| Formula | Space group | System | Functional | Remark | Result | expt. |
|---|---|---|---|---|---|---|
| ScMgPd | No. 63 | - | DFT (r2SCAN) | - | maximum ρλ over the transport axes 14.5 ×10⁻¹⁶ Ω m² | - |
| YCuSe2(001) slab | No. 12 | top layer Se, then Y, from the bulk band edges | hybrid DFT (HSE06) | - | valence band maximum below the vacuum level 5.08 eV | - |
| film of AuGa on InAlAs2 (110) | - | - | DFT (r2SCAN) | - | interfacial energy per unit area (γ_int) 0.59 J/m^2 | - |
| SrCo3Ge2 | P63/mmc | - | DFT (r2SCAN) | - | largest magnetic moment from the spin density integrated over an atomic sphere 2.09 μ_B; average spin splitting within 1 eV below the valence band maximum 0.017 eV; mean spin splitting ⟨ΔEs⟩ of the empty bands (lowest 1 eV) 0.019 eV; maximum current spin polarization 0.0 %; ΔE (lowest non-altermagnetic order minus lowest altermagnetic order) 3.9 meV per magnetic atom | - |
| WTiRh6 | No. 187 | - | hybrid DFT (HSE06) | - | electronic density of states near the Fermi level (within about 0.2 eV) 0.510 states/eV per atom | - |
| CaBi2Te4 | No. 166 | - | DFT (r2SCAN) | - | net magnetization 0.00 μB per atom | - |
| film of CoSn2 on In2AsP (001) | - | - | DFT (r2SCAN) | - | interfacial energy per unit area (γ_int) 0.63 J/m^2 | - |
| Hf3GeO8 | No. 121 | - | DFT (r2SCAN) | - | band gap Eg neglecting spin-orbit coupling (r2SCAN) 5.22 eV | - |
| Mo3P (trimolybdenum phosphide) | No. 121 | (100)-oriented surface, top layer Mo, then P (out of Mo2P), 2 Mo (out of Mo2P) and 2 Mo | DFT (r2SCAN) | - | directionally averaged tensile surface stress 0.4 N/m | - |
| Cu3CdTi4O12 | No. 204 | - | r2SCAN+D4 | - | calculated smallest direct gap 1.32 eV | - |
| CaNiGe2 | Cmcm | - | phonons alone in r2SCAN, at 300 K | - | r2SCAN electron mean free path at 300 K, including any spin-orbit correction 6.4 nm; ρph(300 K) 21.91 μΩ cm | - |
| NbW2 | No. 227 | point defect Sc_Nb, sublattice concentration 1/8 | DFT-PBEsol | - | substitutional energy -0.79 eV | - |
| K2Ho2US6 | No. 12 | - | r2SCAN+rVV10 | - | net non-4f magnetic moment 0.00 μB per formula unit | - |
| SrSc15Ge32 | No. 8 | dilute-limit Sr incorporation | DFT (r2SCAN) | - | solution energy E_sol of the solute 0.19 eV; dopant ΔH_sol at saturation 1.91 eV; solute misfit volume ΔV 19.9 Å3; binding energy of the impurity-vacancy pair 0.49 eV | - |
| Rb5AuBr4 | No. 139 | - | r2SCAN+rVV10 shifted to the HSE06 gap | - | static refractive index n(0) 1.73; ε∞ 2.98; n(589 nm) 1.78; double refraction at long wavelengths 0.013; birefringence Δn at 589 nm 0.026; constringence 15 | - |
| Sr2CoRuFe2Si4 | No. 21 | - | MACE-MPA-0 (machine-learned potential) | - | lowest optical-branch frequency at the BZ center (negative for an imaginary mode) 104.7 1/cm | - |
| Ca2RhCuN | No. 123 | - | DFT (r2SCAN) | - | optical absorption per unit volume of a small spherical particle in water between 400 and 700 nm 29 μm²/μm³; optical absorption per unit volume of a small spherical particle in water between 700 and 1350 nm 4.7 μm²/μm³ | - |
| LiBaBS3 | No. 14 | n-type carriers | r2SCAN + SOC | - | maximum S²σ/τ at 300 K 3.7 ×10¹⁰ W/(m K² s); maximum S²σ/τ at 600 K 9.5 ×10¹⁰ W/(m K² s); maximum S²σ/τ at 900 K 16 ×10¹⁰ W/(m K² s) | - |
| LaIn2Bi2 | No. 63 | - | r2SCAN+rVV10 | - | optical absorption per unit volume of a small spherical particle in water between 400 and 700 nm 12 μm²/μm³; optical absorption per unit volume of a small spherical particle in water between 700 and 1350 nm 2.9 μm²/μm³ | - |
| ZrW2O8 (zirconium tungstate) | No. 198 | point defect Al_Zr, growth conditions giving the lowest defect formation energy | r2SCAN with HSE06 band edges | further charges may be stable | energy of defect formation with the Fermi level at the gap centre 1.08 eV | - |
| Al4P2AsSb | No. 38 | - | hybrid DFT (HSE06) | - | calculated band-gap energy 1.07 eV | - |
| CeRu4P12 | Im-3 | - | DFT (r2SCAN) | - | B/G 1.46; speed of longitudinal sound waves 7.58 km s⁻¹; transverse sound velocity 4.54 km s⁻¹; average elastic wave velocity vm 5.02 km s⁻¹; Debye temperature 600 K; minimum lattice thermal conductivity 1.5 W m⁻¹ K⁻¹ | - |
| Sc4As3S | No. 65 | +2% biaxial strain in (001), no Poisson relaxation | PET-MAD-S 1.6 (machine-learned potential) | - | lowest optical-branch frequency at the BZ center (negative for an imaginary mode) 99.59 1/cm | - |
| La2Ni3As4 | No. 115 | - | DFT (r2SCAN) | - | orbital-resolved DOS at EF for La 5d (eV⁻¹ per La atom) 0.34; orbital-resolved DOS at EF for La 4f (eV⁻¹ per La atom) 0.097; orbital-resolved DOS at EF for Ni 3d (eV⁻¹ per Ni atom) 0.54; orbital-resolved DOS at EF for As 4s (eV⁻¹ per As atom) 0.022; orbital-resolved DOS at EF for As 4p (eV⁻¹ per As atom) 0.26 | - |
| Sr2AcNbO6 | No. 14 | - | DFT (r2SCAN) | - | hull distance 41 meV atom⁻¹; cohesive energy per atom 6.31 eV/atom; crystal density 6.31 g/cc; heat of formation with spin-orbit effects included -3.246 eV/atom | - |
| Pb2SnSSe2 | P-3m1 | - | DFT-PBEsol | - | lowest optical-branch frequency at the BZ center (negative for an imaginary mode) 46.88 1/cm | - |
| TiTaNb2 | No. 123 | - | DFT (r2SCAN) | - | formation energy from the elements 0.05 eV/atom | - |
| Pd5Ni | No. 189 | - | DFT-PBEsol | - | single-crystal elastic constant C13 148.9 GPa; single-crystal elastic constant C33 302.9 GPa; single-crystal elastic constant C44 37.59 GPa; largest local spin magnetic moment μ_spin 0.975 μ_B; ν_VRH 0.376; aggregate compressional wave velocity VP 4.861 km s⁻¹ | - |
| MgAu2Ga | No. 194 | - | PBEsol + SOC | - | phonon cutoff energy 30 meV | - |
| TiSiO4 (titanium orthosilicate) | No. 216 | - | DFT (r2SCAN) | has imaginary modes | max. polar LO freq. 1138 1/cm | - |
| gray elemental selenium | - | +1.6% biaxial strain in (11-20), no Poisson relaxation | PBEsol+D3 | doubtful: it relaxed to a cell whose proportions differ from the given one's by over 8% | calculated band-gap energy 0.15 eV | unstrained Se (P3121): band gap 1.89 eV (300 K) |
| w-aluminium nitride | - | ε_biax = -1.2% in the (10-10) plane | DFT (r2SCAN) | without LO-TO splitting | highest Γ-point phonon frequency 758 1/cm | AlN (F-43m): highest zone-centre phonon 646 cm⁻¹ (film, infrared spectroscopic ellipsometry) |